VNbN$_{2}$ (P$\bar{6}$m2) | PET-OMAD-S (machine-learned potential) | lowest optical phonon at the zone centre (negative if imaginary) 243.2 cm⁻¹ | mean linear thermal expansion coefficient at 300 K 5.301 10⁻⁶/K | thermal expansion coefficient across the c axis at 300 K 4.880 10⁻⁶/K | thermal expansion coefficient along the c axis at 300 K 6.143 10⁻⁶/K | mean Grüneisen parameter at 300 K 1.545 | heat capacity at constant pressure at 300 K 72.40 J/(mol K)
BeTiSi (P63/mmc) | PBEsol | lowest optical phonon at the zone centre (negative if imaginary) 249.6 cm⁻¹ | mean linear thermal expansion coefficient at 300 K 7.562 10⁻⁶/K | mean Grüneisen parameter at 300 K 1.227 | heat capacity at constant pressure at 300 K 58.05 J/(mol K) | entropy at 298.15 K 51.63 J/(mol K)
rhombohedral potassium niobium oxide (KNbO3) (R3m) | PET-OMAD-S (machine-learned potential) | mean linear thermal expansion coefficient at 300 K 4.002 10⁻⁶/K | mean Grüneisen parameter at 300 K 0.567 | heat capacity at constant pressure at 300 K 101.30 J/(mol K) | entropy at 298.15 K 105.95 J/(mol K) [measured: KNbO3 (phase not stated): linear thermal expansion coefficient = 6 10⁻⁶/K (273 to 473 K, mean linear coefficient)]
ordered Sr$_{0.75}$Ca$_{0.25}$ (Pm$\bar{3}$m) | PBEsol | mean linear thermal expansion coefficient at 300 K 21.24 10⁻⁶/K | mean Grüneisen parameter at 300 K 0.990 | heat capacity at constant pressure at 300 K 25.97 J/(mol K) | entropy at 298.15 K 51.38 J/(mol K)
ordered Rb$_{0.5}$K$_{0.5}$Br (Fm$\bar{3}$m) | PBEsol, harmonic, at constant volume | harmonic heat capacity at 298 K by PBEsol 49.4 J/(mol K)
LaAgPb2 (P4/nmm) | PBEsol | lowest optical phonon at the zone centre (negative if imaginary) 31.89 cm⁻¹ | mean linear thermal expansion coefficient at 300 K 19.11 10⁻⁶/K | mean Grüneisen parameter at 300 K 2.165 | heat capacity at constant pressure at 300 K 103.72 J/(mol K) | entropy at 298.15 K 211.20 J/(mol K)
Ni3RuAl4 (Im-3m) | PBEsol, quasi-harmonic to first order, at constant pressure, with the electrons' part, if any | heat capacity at constant pressure at 300 K by PBEsol 183.2 J/(mol K)
CuPd$_{2}$H$_{2}$ (I4/mmm), element: Pd | a learned potential, harmonic, on a structure that the potential relaxed and DFT didn't | ratio of the lowest phonon gap's upper edge to its lower (1 if there is no gap) by a learned potential 1.6 | zero-point energy by a learned potential 57.5 meV per atom | vibrational entropy at 298 K by a learned potential 124.5 J/(mol K) | mean frequency of Pd's vibrations by a learned potential 137 cm⁻¹ | root-mean-square displacement of Pd along one axis at 298 K by a learned potential 0.081 Å
ordered Sc$_{0.5}$Al$_{0.5}$N (R$\bar{3}$m) | PET-OMAD-S (machine-learned potential) | entropy at 298.15 K 27.18 J/(mol K)
NbSrO$_{3}$ (Pnma) | PBEsol+DMFT at 600 K | magnetic ions' share of the states at the poorer edge of the gap by DMFT, taken as 0 if there is no gap or a wide band sets it 0.0 % | electronic heat capacity coefficient by DMFT 5.5 mJ/(mol K²)
3R-silver gallium oxide (AgGaO2), temperature: 300 | self-consistent phonons (a learned potential corrected by r2SCAN, on DFT's structure as the potential relaxed it when warm) | vibrational free energy at 300 K by SCPH in a potential corrected to r2SCAN 28.3 meV per atom | vibrational entropy at 300 K by SCPH in a potential corrected to r2SCAN 87.2 J/(mol K) | temperature from which it is stable by SCPH in a potential corrected to r2SCAN 0.0 K
Pb$_{3}$CaF$_{8}$ (Pm$\bar{3}$m) | PBEsol, harmonic | zero-point energy by PBEsol 32.3 meV per atom | vibrational entropy at 298 K by PBEsol 406 J/(mol K) | harmonic heat capacity at 298 K by PBEsol 280 J/(mol K)
SrRa$_{2}$F$_{6}$ (I4/mmm) | PBEsol, harmonic | ratio of the lowest phonon gap's upper edge to its lower (1 if there is no gap) by PBEsol 1.07 | zero-point energy by PBEsol 32.5 meV per atom | vibrational entropy at 298 K by PBEsol 298.8 J/(mol K)
ordered In$_{0.5}$Ga$_{0.5}$N (R3m) | PET-OMAD-S (machine-learned potential) | entropy at 298.15 K 40.06 J/(mol K)
B3 beryllium telluride (BeTe) | PET-OMAD-S (machine-learned potential) | mean linear thermal expansion coefficient at 300 K 6.991 10⁻⁶/K | mean Grüneisen parameter at 300 K 0.795 | heat capacity at constant pressure at 300 K 41.28 J/(mol K) | entropy at 298.15 K 53.30 J/(mol K) [measured: linear thermal expansion coefficient = 7.66 10⁻⁶/K (300 K, handbook value)]
Pd$_{2}$KO$_{3}$ (R$\bar{3}$m), element: K | PBEsol, harmonic | ratio of the lowest phonon gap's upper edge to its lower (1 if there is no gap) by PBEsol 1.13 | zero-point energy by PBEsol 59.6 meV per atom | vibrational entropy at 298 K by PBEsol 133.2 J/(mol K) | mean frequency of K's vibrations by PBEsol 132 cm⁻¹ | mean force constant of K by PBEsol 44 N/m
stannite Cu2CdSiTe4 (I-42m), element: Cu | PBEsol, harmonic, at constant volume | harmonic heat capacity at 298 K by PBEsol 189.6 J/(mol K)
cubic perovskite potassium magnesium trifluoride (KMgF3) | LDA | lowest optical phonon at the zone centre (negative if imaginary) 160.2 cm⁻¹ | mean linear thermal expansion coefficient at 300 K 15.98 10⁻⁶/K | mean Grüneisen parameter at 300 K 1.445 | heat capacity at constant pressure at 300 K 108.00 J/(mol K) | entropy at 298.15 K 117.15 J/(mol K) [measured: Grüneisen parameter = 1.6]
Heusler AlPd$_{2}$Ti | PET-OMAD-S (machine-learned potential) | lowest optical phonon at the zone centre (negative if imaginary) 80.28 cm⁻¹ | mean linear thermal expansion coefficient at 300 K 14.40 10⁻⁶/K | mean Grüneisen parameter at 300 K 2.588 | heat capacity at constant pressure at 300 K 97.00 J/(mol K) | entropy at 298.15 K 147.16 J/(mol K)
sodium fluoborate (NaBF4) (I4$_{1}$/a) | a learned potential, harmonic, at constant volume, on a structure that the potential relaxed and DFT didn't | harmonic heat capacity at 298 K by a learned potential 106.2 J/(mol K) [measured: NaBF4 (Cmcm): heat capacity = 120.3 J/(mol K) (298 K)]
ScCoC2 (Amm2) | r2SCAN, quasi-harmonic to first order, at constant pressure, with the electrons' part, if any | heat capacity at constant pressure at 300 K by r2SCAN 73.6 J/(mol K)
InNaS$_{2}$ (R$\bar{3}$m) | PBEsol | entropy at 298.15 K 128.72 J/(mol K)
sodium zinc antimonide (NaZnSb) (P6$_{3}$/mmc), element: Na | r2SCAN, harmonic, at constant volume | harmonic heat capacity at 298 K by r2SCAN 72.3 J/(mol K)
cadmium(II) oxide (CdO) (Fm$\bar{3}$m) | PET-OMAD-S (machine-learned potential) | mean linear thermal expansion coefficient at 300 K 12.96 10⁻⁶/K | mean Grüneisen parameter at 300 K 1.878 | heat capacity at constant pressure at 300 K 45.72 J/(mol K) | entropy at 298.15 K 57.68 J/(mol K) [measured: linear thermal expansion coefficient = 13.2 10⁻⁶/K (NaCl type, mean coefficient on heating, labelled alpha-1000), heat capacity = 44.7 J/(mol K) (298 K), standard entropy = 54.8 J/(mol K) (monteponite, 298.15 K)]